First-principles data

Calculations on beta-NiB4O7 with HSE06 (remark: doubtful) yield a computed widest gap in the density of states around E_F of 4.803 eV.
Calculations on Na7Co2O6 in Cc with r2SCAN+U yield a volume per atom of 14 A^3/atom. In the lab, Na7Co2O6 (C2/c) shows a volume of 14.47 Å³/atom (diffraction).
Calculations on Ra2CuHgO4 in P4/mmm with r2SCAN+U (remark: One compound that might be among its lowest competing phases, Ra8Cu4Hg4O17 (structure by analogy, space group C2/m, with 33 atoms in its primitive cell), went uncalculated, so the energy above the hull may be too low) yield a convex hull distance ΔE_hull of 0.0 meV/atom.
With revPBE+D3, we obtain for Be4Si2O7(OH)2 in Cmc21 a volume per atom of 9 A^3/atom. When it is measured, the volume is 8.94 Å³/atom (diffraction).
Calculations on LaCo2GeP in I4mm with r2SCAN with spin–orbit coupling yield a spin magnetization of 0.25 T.
With r2SCAN, we obtain for PdAu6Zn in I4/mmm a volume per atom of 17 A^3/atom.
Calculations on CsNaSrCl4 in P21/m with r2SCAN+rVV10 yield a convex hull distance ΔE_hull of 92 meV/atom, a cohesive energy of 3.76 eV/atom and a D_calc of 2.86 g/cm³.
Calculations on copper(I) bromide-IV with r2SCAN+rVV10 yield a VB1–VB2 splitting of 0.00 eV.
With r2SCAN+rVV10, we obtain for amorphous Si67La23B5Mg5 oxide (remark: a learned potential made the glass) a material density of 3.332 g/cm³, an elastic modulus (E) of 64.609 GPa, a cation coordination number (mean) of 4.637, a bond length averaged over all bonds of 1.935 Å and an energy of formation from the elements of -3.140 eV/atom.
Calculations on LiY(CN2)2 in Pbcn with r2SCAN yield a mean Bader atomic volume of lithium of 3.7 Å3, a mean Bader atomic volume of yttrium of 12.9 Å3, a mean Bader atomic volume of carbon of 6.9 Å3 and a mean Bader atomic volume of nitrogen of 18.6 Å3.
With r2SCAN with HSE06 band edges, we obtain for a Zn-on-Ca antisite defect (ZnCa) in CaZn(CO3)2 in R-3 (at the defect's most favorable μ limit) (remark: further charges may be stable) a formation energy at the VBM for charge state 0 of 0.43 eV.
With HSE06 with spin–orbit coupling, we obtain for the AlAs/InAlP (In content 50%) heterojunction, strained to AlP0.625Sb0.375 (001) a barrier height for holes going from AlAs to In0.5Al0.5P of 0.212 eV, a computed band gap of AlAs of 1.901 eV and a computed band gap of In0.5Al0.5P of 2.098 eV.
Calculations on SrAg3Se3 in R-3 with r2SCAN+rVV10 yield a Re(ε) at 633 nm of 3.4 and an absorptive part ε_2 of the complex permittivity for 633 nm light of 0.17.
With r2SCAN, we obtain for Zn3GaAl in C2/m an EFG V_zz (Ga) of -7.28 ×10²¹ V/m², a η of the EFG at Ga of 0.15, a magnitude of C_Q(Ga) of 30.1 MHz, a Ga NQR frequency ν_NQR (highest line) of 15.1 MHz, an EFG V_zz (Al) of -1.12 ×10²¹ V/m² and a η of the EFG at Al of 0.72.
With r2SCAN, we obtain for W3B2 in P4/mbm an intrinsic resistivity at 300 K of 21 micro-ohm cm.
With rSCAN, we obtain for Bi2Sb2Te3(11-20) surface in R-3m (8.7 Å slab) a computed band gap of 0.3 eV.
Calculations on beta-zirconium monosilicide in Cmcm with r2SCAN yield a compression modulus of 150 GPa.
Calculations on Rh2CuNi3 in Cmmm with PBEsol (remark: without LO-TO splitting) yield a top zone-centre optical mode of 294 cm⁻¹.
With r2SCAN, we obtain for Mg4NiAu2 in R-3m a shear modulus of elasticity of 33.8 GPa, an elastic modulus (E) of 88.6 GPa, a Poisson ratio (ν) of 0.31, a D_calc of 7.25 g/cm³, a modulus of hydrostatic compression of 78.0 GPa and a universal anisotropy of 0.16.
Calculations on KBiCuCl6 in C2 with r2SCAN+U+rVV10 yield a convex hull distance ΔE_hull of 49 meV/atom, a D_calc of 3.37 g/cm³ and a ΔE_f with SOC of -1.193 eV/atom.
With r2SCAN, we obtain for CoGa3(100) surface in P42/mnm (terminated by 2 Ga, with CoGa2 beneath and, on the other side, CoGa2-terminated, with CoGa2 beneath) a mean E_surf of 1.33 J/m² and a mean direction-averaged surface stress (tensile positive) of 1.7 N/m.
Calculations on Y4BCl6 in Pbam with r2SCAN+rVV10 yield a d_NN(Y–B) of 2.52 Å and a d_NN(Y–Cl) of 2.73 Å.
Calculations on SrPtCuAl5 in Imm2 with r2SCAN yield a spectral reflectance R(λ) at 450 nm of 61 %, a spectral reflectance R(λ) at 550 nm of 57 %, a spectral reflectance R(λ) at 633 nm of 56 % and a spectral reflectance R(λ) at 650 nm of 55 %.
With r2SCAN+rVV10 with HSE06 band edges, we obtain for a Cd-on-Se antisite defect (CdSe) in ordered Mg0.4Cd0.6Se in I-4m2 (2c site at fractional coordinates (0, 0.5, 0.25), growth optimized for forming this defect) a formation energy at the VBM for charge state +2 of -0.51 eV, a formation energy at the VBM for charge state +1 of 0.92 eV, a formation energy at the VBM for charge state 0 of 2.46 eV, a formation energy at the VBM for charge state -1 of 4.80 eV and a formation energy at the VBM for charge state -2 of 7.60 eV.